Calculated properties

LiZnN [F-43m]; DD-r²SCANH with spin-orbit coupling; calculated bandgap energy 2.1 eV; vs experiment: band gap 1.98 eV (photoacoustic spectroscopy)
ZnSeO3·H2O [No. 40]; r²SCAN+D4; net magnetization 0.0 Bohr magnetons per atom
B1 scandium monosulfide; PBEsol (remark: doubtful); e-ph coupling constant 0.781; vs experiment: electron–phonon coupling constant 0.61 (rocksalt, ceramic, by McMillan's formula, specific heat with McMillan formula)
β1-trinickel silicide, -0.8% uniaxial strain along [111]; PBEsol (remark: doubtful); ρ(300 K) 36 uOhm cm; vs experiment: unstrained Ni3Si (Pm-3m): resistivity 93 μΩ cm (293 K)
vanadium dioxide (VO2) [No. 60]; r2SCAN; ρ_calc 4.74 g/cc; E_compound − E_competing phases -8 meV/atom; crystal binding energy relative to isolated atoms 6.08 eV atom⁻¹; density of states at the Fermi level 0.15 per eV per atom; vs experiment: VO2 (monoclinic, P21/c): cohesive energy 5.9241 eV per atom (0 K); VO2 (P21/c): density 4.65 g/cm³ (specific gravity)
Pr2Ru3Rh3B4 [No. 191]; r²SCAN+rVV10; max. plasma freq. 5.29 eV; plasma frequency ratio (largest/intermediate) 2.2
CaTh2S4 [No. 122]; r2SCAN; mean atomic volume 22 Å^3/atom
YCl3 [C2/m], sheet, 2 layers; MACE-MPA-0+D3(BJ) (machine-learned potential); cleavage energy Ecl 0.1 J m⁻²
ZrAl2Si [No. 139]; r2SCAN; formation energy per atom -0.5 eV atom⁻¹
CoTeCl [No. 12]; r²SCAN, of the electrons alone; linear birefringence 0.882; index of refraction (n) 3.190
Ba2Sr2Tl [I4/mmm]; PBEsol; ρ_calc 4.56 g/cc; density of states at the Fermi level 0.86 per eV per atom
SrPtF6 [No. 148]; r2SCAN; compression modulus 16 GPa